Calculated properties

DFT-PBEsol predicts that Ca$_2$MgPAs in Cmc2$_1$ (ε$_{biax}$ = +2.4% in the (010) plane) has a lowest Γ-point phonon frequency excluding acoustic modes (imaginary reported as negative) of 90.87 cm^-1, an average electronic part of the relative permittivity of 8.764 and a n$_∞$ (orientational average) of 2.961.
DFT-r2SCAN gives LaZnIn5 in P4/mmm a Fermi-level density of states of 0.37 per eV per atom.
PET-OMAD-S (machine-learned potential) gives LaRhAl$_4$Si$_2$ in P4/mmm a C$_{44}$ of 64.51 GPa, a Poisson's ratio (Hill) of 0.282, a polycrystalline longitudinal sound velocity of 5.836 km/s, a speed of sound (shear waves, polycrystal) of 3.213 km/s and a Debye temperature Θ$_D$ from the average sound velocity of 408.6 K. When LaRhAl4Si2 (P4/mmm) is measured, the Debye temperature is 391 K (calorimetric, T^3 term of the heat capacity below 7 K).
DFT-r2SCAN predicts that a (010)-oriented HgSbP surface in I2$_1$2$_1$2$_1$ (remark: perhaps lowered by a distortion) has a specific surface energy of 0.33 J m⁻².
HLE16 gives In on the W site (In$_{W}$) in SrWO$_4$ in C2/c (on 1 of 4 sublattice sites) a calculated largest spacing between adjacent energy levels near the Fermi level of 2.661 eV and a calculated HOMO-LUMO gap of 0.108 eV.
r²SCAN+rVV10 with HSE06 band edges gives a S vacancy defect (Vac$_{S}$) in GeS$_2$ in P4$_2$/nmc (at the defect's most favorable μ limit) a defect formation energy E^f for a mid-gap Fermi level of 0.95 eV.
DFT-r2SCAN predicts that Cl on the O site paired with Mg on the Cu site (Cl$_{O}$–Mg$_{Cu}$) in Cu$_2$O in Pn$\bar{3}$m (remark: Cl_O–Mg_Cu(0) can rearrange into a lower defect; Cl_O–Mg_Cu can rearrange into a lower defect; the host may rearrange around Cl_O(-1)) has a complex binding energy ((Cl$_{O}$–Mg$_{Cu}$) (q = 0) from Cl$_{O}$ (q = -1) + Mg$_{Cu}$ (q = +1), positive means attraction) of 0.94 eV.
r²SCAN+rVV10 predicts that C2H8CaN8O6 in C2/c has an electron effective mass for density of states calculations of 16 m0, an effective density of states at the conduction band edge at 300 K of 1.6e+21 cm^-3, a gap to the next-higher conduction band of 0.00 eV, a hole effective mass of 9.6 m0, a valence-band density-of-states effective mass of 6.5 m0 and a valence band effective density of states N$_v$ at 300 K of 4.2e+20 cm^-3.
r²SCAN+U gives SrFeSn(PO$_4$)$_3$ in R$\bar{3}$ a V$_{zz}$ at the Fe nucleus of -0.58 ×10²¹ V/m², a quadrupole asymmetry parameter for iron of 0.00, a V$_{zz}$ at the Sn nucleus of -0.68 ×10²¹ V/m², a quadrupole asymmetry parameter for tin of 0.00, a V$_{zz}$ at the P nucleus of -2.07 ×10²¹ V/m² and a quadrupole asymmetry parameter for phosphorus of 0.93.
DFT-r2SCAN gives chalcopyrite CdSiAs$_2$ in I$\bar{4}$2d an α$_V$/3 at 300 K (r2SCAN, full QHA) of 6.0 ×10⁻⁶ K⁻¹, a fraction of the positive contribution to thermal expansion canceled by modes with negative Grüneisen parameters at 300 K (r2SCAN) of 13 %, a r²SCAN coefficient of thermal expansion along the direction of lowest expansion at 300 K of 0.7 ×10⁻⁶ K⁻¹, a maximum coefficient of linear thermal expansion in any direction at 300 K (r2SCAN) of 8.4 ×10⁻⁶ K⁻¹ and a lowest axial thermal expansivity at 300 K from DFT with the r2SCAN functional of 0.7 ×10⁻⁶ K⁻¹.
DFT-r2SCAN predicts that PdAg$_8$Au$_3$ in P2/m has a N(E$_F$) with SOC of 0.25 per eV per atom.
DFT-r2SCAN gives KAlF$_4$ in P2$_1$/m (temp. 300 K) a median mean free path (MFP) of heat-conducting phonons of 3.2 nm, a median group velocity v$_g$ of the heat carriers of 3.0 km/s and a median τ$_{ph}$ (heat carriers) of 1.1 ps.
DFT-HSE06 gives Ca$_8$Mn$_3$N$_8$ in C2/m a calculated single-spin-channel band gap of 1.68 eV.
DFT-r2SCAN predicts that MnCo$_5$Zn$_6$ in Immm has a Co–Co nearest-neighbor distance of 2.49 Å, a nearest-neighbour Co–Zn distance of 2.49 Å and a nearest-neighbour Mn–Zn distance of 2.58 Å.
DFT-r2SCAN gives LaPd$_3$Ga$_2$ in P6/mmm an unscreened plasma energy of the conduction electrons of 5.12 eV, a minimum Drude plasma frequency over polarization directions of 3.65 eV, an energy of the lowest plasmon mode of 12.69 eV, a plasmonic FOM (−Re ε/Im ε) at 633 nm of 0.28, an opaque-surface solar absorptance α$_{sol}$ of 41 % and a luminous transmittance of a 10 nm thick film of 33 %.
HSE06+D3(BJ) predicts that CoAsO$_4$ in C2/m has a lowest Γ-point phonon frequency excluding acoustic modes (imaginary reported as negative) of 253.0 cm^-1.
DFT-r2SCAN predicts that Zr2WB6 in P6/mmm has a W-projected spin moment magnitude from a calculation with spin-orbit coupling of 0.30 Bohr magnetons and a total spin magnetic moment with spin-orbit coupling of 0.46 μB per formula unit.
DFT-HSE06 predicts that a Si vacancy defect (Vac$_{Si}$) in CaZnSi$_2$O$_6$ clinopyroxene has an E$_{CBM}$ - E(+1/+2) of 5.98 eV, an E(0/+1) - E$_{VBM}$ of 1.48 eV, an E$_{CBM}$ - E(0/+1) of 4.69 eV, an E(-1/0) - E$_{VBM}$ of 2.39 eV and an E$_{CBM}$ - E(-1/0) of 3.78 eV.
r²SCAN shifted to the HSE06 gap gives Rb$_2$SF$_6$ in Fm$\bar{3}$m a n(0) of 1.61, a high-frequency dielectric constant of 2.60, a RI at 589 nm of 1.64, an Abbe number of 27, a photon energy hν at the 1 per micron onset of direct absorption of 5.20 eV and a calculated E$_{onset}$ − E$_g$ of 0.11 eV.
PBE0 gives orthorhombic CaZrO$_3$ a C$_{33}$ of 275 GPa, a C$_{44}$ of 87.0 GPa and a C$_{66}$ of 97.7 GPa.
DFT-r2SCAN gives Sc3PtC in Pm-3m a net magnetic moment μ of 0.00 Bohr magnetons per atom.
r²SCAN+rVV10 predicts that hexagonal CaAgP(10$\bar{1}$0) on orthorhombic strontium zinc oxide (101) has an ideal work of separation of 1.28 J m⁻², a shortest nearest-neighbour distance across the interface of 2.23 Å and a dipole-induced potential shift at the interface of -0.0177 eV.
DFT-r2SCAN predicts that VNiPt$_6$ in P4/mmm has a logarithmic volume derivative of the magnetic moment of 2.05 and a hydrostatic bulk modulus of 249 GPa.
DFT-HSE06 predicts that HfNb2Si2C5 in P3m1 has a ΔH$_f$ of -0.04 eV atom⁻¹.
DFT-r2SCAN predicts that a (010)-oriented LaP$_2$ surface in Cc (terminated by P over La) has an out-of-plane displacement of outer phosphorus atoms (positive away from the slab centre) of 0.04 Å.
r²SCAN+SOC predicts that FeIr$_2$ in P$\bar{3}$m1 has a Fe orbital magnetic moment (spin quantization axis along c) of 0.078 Bohr magnetons.
r²SCAN+rVV10 predicts that Al$_2$Sn$_2$Se$_5$ in C2/m has a nearest-neighbour Al–Se distance of 2.29 Å and a nearest-neighbour Sn–Se distance of 2.77 Å.
DFT-r2SCAN predicts that TmRh3C in #221 has a scattering efficiency of the strongest Raman line of 0 ×10⁻⁹ per cm per sr and a spectrally integrated Raman efficiency (all bands) of 0 ×10⁻⁹ per cm per sr.
DFT-HSE06 predicts that CsPt$_4$O$_8$ in C2/m has a calculated band gap of 2.04 eV.
DFT-r2SCAN predicts that In$_2$SnO$_4$ in Ama2 has a calculated band gap of 2.34 eV.
r²SCAN+U gives pseudobrookite MgTi$_2$O$_5$ a K$_0$ of 177 GPa. Experiment gives MgTi2O5 (Cmcm) a bulk modulus of 158 GPa (karrooite, pseudobrookite type, disordered cations, isothermal, K' fixed at 4, high-pressure X-ray diffraction).
DFT-r2SCAN gives RbBe$_4$P$_3$ in P4/mmm a nearest-neighbour Be–P distance of 2.16 Å and a nearest-neighbour Rb–P distance of 3.48 Å.